Computed values

Q: What does mBJ give for tetragonal rutile SnO2 ((001) biaxial strain, ε = -1.5%)?
A: The theoretical E_g^dir is 3.028 eV.
Experimentally, SnO2 (P42/mnm) has a band gap of 3.5 eV (n-type electrode).

Task: estimate the PBEsol result for K2PdC2 (space group P-3m1).
Answer: theoretical E_g^dir 1.350 eV
Experiment gives it a smallest direct gap of 2.55 eV (powder, diffuse reflectance).

Task: estimate the r2SCAN result for BaAgTeF (space group P4/nmm).
Answer: theoretical E_g^dir 2.180 eV

Q: What does HSE06 give for CuSbS2 (space group Pnma) (-0.5% axial strain in the [001] direction)?
A: The theoretical E_g^dir is 1.780 eV.
When unstrained CuSbS2 (orthorhombic chalcostibite, Pnma) is measured, the smallest direct gap is 1.41 eV (powder, UV-VIS-NIR diffuse reflectance).